Simulation summary

Nb by PBEsol -> orientation-averaged linear thermal expansion coefficient αL(300 K) 7.123 ×10⁻⁶ K⁻¹, Grüneisen parameter at 300 K 1.664, heat capacity Cp at 300 K 25.07 J/(mol K), entropy S at T = 298.15 K 35.60 J/(mol K) [experiment: linear thermal expansion coefficient = 7.3 10⁻⁶/K (bcc, 298 K), Grüneisen parameter = 1.58, heat capacity = 24.6 J/(mol K) (standard conditions), standard entropy = 36.5 J/(mol K) (298 K)]
KNaSn2O3 (space group Cm) by PET-MAD, harmonic (on a structure that the potential relaxed and DFT didn't) -> edge ratio ν_high/ν_low of the lowest-lying vibrational band gap predicted by an ML potential (1 for a gapless spectrum) 1.16, zero-point energy from a machine-learned potential 44.2 meV per atom, vibrational entropy at 298 K from a machine-learning potential 212.1 J/(mol K), lattice specific heat Cv at 298 K (harmonic phonons, ML potential) 151.9 J/(mol K)
BeNi (space group Pm-3m) by PET-OMAD-S (machine-learned potential) -> orientation-averaged linear thermal expansion coefficient αL(300 K) 10.66 ×10⁻⁶ K⁻¹, Grüneisen parameter at 300 K 1.514, heat capacity Cp at 300 K 39.66 J/(mol K), entropy S at T = 298.15 K 36.26 J/(mol K)
Cs2PtI6 (space group Fm-3m, No. 225), element: Cs by a learned potential, harmonic, on a structure that the potential relaxed and DFT didn't -> edge ratio ν_high/ν_low of the lowest-lying vibrational band gap predicted by an ML potential (1 for a gapless spectrum) 1.41, zero-point energy from a machine-learned potential 15.3 meV per atom, vibrational entropy at 298 K from a machine-learning potential 474.3 J/(mol K), centroid of the Cs partial VDOS from a machine-learned force field (MLFF) 52 1/cm, one-dimensional root-mean-square displacement of cesium at 298 K (MLIP) 0.169 Å
Pd2In3 (space group P-3m1, No. 164) by PBEsol -> entropy S at T = 298.15 K 209.30 J/(mol K)
Sr2CuO4 (space group I4/mmm, No. 139) by r2SCAN+rVV10, harmonic, at constant volume -> r²SCAN-calculated harmonic lattice heat capacity Cv at 298 K 145.6 J/(mol K)
niningerite (MgS) by LDA -> orientation-averaged linear thermal expansion coefficient αL(300 K) 14.21 ×10⁻⁶ K⁻¹, Grüneisen parameter at 300 K 1.629, heat capacity Cp at 300 K 45.68 J/(mol K), entropy S at T = 298.15 K 49.34 J/(mol K) [experiment: linear thermal expansion coefficient = 14.6 10⁻⁶/K (cubic), heat capacity = 45.6 J/(mol K) (298 K), standard entropy = 50.33 J/(mol K) (298.15 K)]
YbPdTl (space group P-62m, No. 189) by PBEsol, quasi-harmonic to first order, at constant pressure -> PBEsol specific heat at constant pressure at 300 K 78.0 J/(mol K)
Ba3CaTb8Pd4O20 (space group I4) by r2SCAN, harmonic -> ratio of upper to lower edge energy of the lowest-energy phonon gap with the r2SCAN meta-GGA (taken as 1 if gapless) 1.24, vibrational zero-point energy at the r²SCAN level 52.6 meV per atom, r²SCAN-calculated S_vib at 298 K 907 J/(mol K)
ordered Sn0.5Si0.5O2 (space group I-4, No. 82) by PBEsol -> wavenumber of the lowest-lying optical phonon at the Brillouin zone centre (negative if imaginary) 119.9 1/cm, orientation-averaged linear thermal expansion coefficient αL(300 K) 2.878 ×10⁻⁶ K⁻¹, Grüneisen parameter at 300 K 0.102, heat capacity Cp at 300 K 51.48 J/(mol K), entropy S at T = 298.15 K 61.23 J/(mol K)
LiScSn2 (space group P4/mmm, No. 123), element: Sn by r2SCAN, harmonic, at constant volume -> r²SCAN-calculated harmonic lattice heat capacity Cv at 298 K 94.0 J/(mol K)
wurtzite MgO (space group P63mc) by PET-OMAD-S (machine-learned potential) -> orientation-averaged linear thermal expansion coefficient αL(300 K) 4.676 ×10⁻⁶ K⁻¹, Grüneisen parameter at 300 K 0.590, heat capacity Cp at 300 K 36.88 J/(mol K), entropy S at T = 298.15 K 30.70 J/(mol K) [experiment: MgO (Fm-3m): Grüneisen parameter = 1.52 (295 K, from measured expansion); MgO (cubic, Fm-3m): linear thermal expansion coefficient = 13.8 10⁻⁶/K (single crystal, 298 to 573 K); MgO (periclase): heat capacity = 8.88 cal/(mol K) (298 K, macrocrystalline), standard entropy = 6.44 cal/(mol K) (single crystal, 298.15 K, macrocrystal)]
2H-AgCoO2 (space group P63/mmc) by PBEsol -> wavenumber of the lowest-lying optical phonon at the Brillouin zone centre (negative if imaginary) 41.92 1/cm, orientation-averaged linear thermal expansion coefficient αL(300 K) 6.726 ×10⁻⁶ K⁻¹, α⊥c(300 K) 6.927 ×10⁻⁶ K⁻¹, linear thermal expansivity along c at 300 K 6.324 ×10⁻⁶ K⁻¹, Grüneisen parameter at 300 K 1.306, heat capacity Cp at 300 K 75.08 J/(mol K)
Re3SnAs3P3 (space group Fmm2), element: Sn by a learned potential, harmonic, at constant volume, on a structure that the potential relaxed and DFT didn't -> lattice specific heat Cv at 298 K (harmonic phonons, ML potential) 223 J/(mol K)
ThAl2 (space group P6/mmm) by PBEsol, harmonic, at constant volume -> harmonic Cv(298 K) from PBEsol 67.8 J/(mol K)
CuPd3 (space group Pm-3m, No. 221) by PBEsol -> orientation-averaged linear thermal expansion coefficient αL(300 K) 11.02 ×10⁻⁶ K⁻¹, Grüneisen parameter at 300 K 2.201, heat capacity Cp at 300 K 99.60 J/(mol K), entropy S at T = 298.15 K 137.76 J/(mol K)
W2Te3O15 (space group P2/c, No. 13) by r2SCAN, harmonic, at constant volume -> r²SCAN-calculated harmonic lattice heat capacity Cv at 298 K 360 J/(mol K)
AuSb2 (space group Pa-3), at 2 GPa by PET-OMAD-S (machine-learned potential) -> wavenumber of the lowest-lying optical phonon at the Brillouin zone centre (negative if imaginary) 44.73 1/cm, orientation-averaged linear thermal expansion coefficient αL(300 K) 8.213 ×10⁻⁶ K⁻¹, Grüneisen parameter at 300 K 1.370, heat capacity Cp at 300 K 73.53 J/(mol K), entropy S at T = 298.15 K 131.73 J/(mol K) [experiment: AuSb2 (Pa-3) at ambient pressure: heat capacity = 18.5 cal/(mol K) (298 K), standard entropy = 119.2 J/(mol K) (298 K)]
Na7LiS4 (space group P-43m) by PET-OMAD-S (machine-learned potential) -> orientation-averaged linear thermal expansion coefficient αL(300 K) 27.51 ×10⁻⁶ K⁻¹, Grüneisen parameter at 300 K 1.421, heat capacity Cp at 300 K 290.3 J/(mol K), entropy S at T = 298.15 K 375.8 J/(mol K)
Zr5NiSb3 (space group P63/mcm) by a learned potential, quasi-harmonic to first order, at constant pressure, on a structure that the potential relaxed and DFT didn't -> molar heat capacity Cp at 300 K using a machine-learning force field 216.9 J/(mol K)
LiMg7 (space group P-6m2, No. 187) by PET-OMAD-S (machine-learned potential) -> orientation-averaged linear thermal expansion coefficient αL(300 K) 26.78 ×10⁻⁶ K⁻¹, Grüneisen parameter at 300 K 1.514, heat capacity Cp at 300 K 192.96 J/(mol K), entropy S at T = 298.15 K 241.84 J/(mol K)
InBNSb (space group R3m) by PBEsol -> entropy S at T = 298.15 K 93.92 J/(mol K)
TeSeO4 (space group P21, No. 4) by a learned potential, harmonic, at constant volume, on a structure that the potential relaxed and DFT didn't -> lattice specific heat Cv at 298 K (harmonic phonons, ML potential) 115.2 J/(mol K)
KLaCo4P4 (space group P4/mmm, No. 123) by PET-OMat, quasi-harmonic to first order, at constant pressure (on a structure that the potential relaxed and DFT didn't) -> molar heat capacity Cp at 300 K using a machine-learning force field 224 J/(mol K)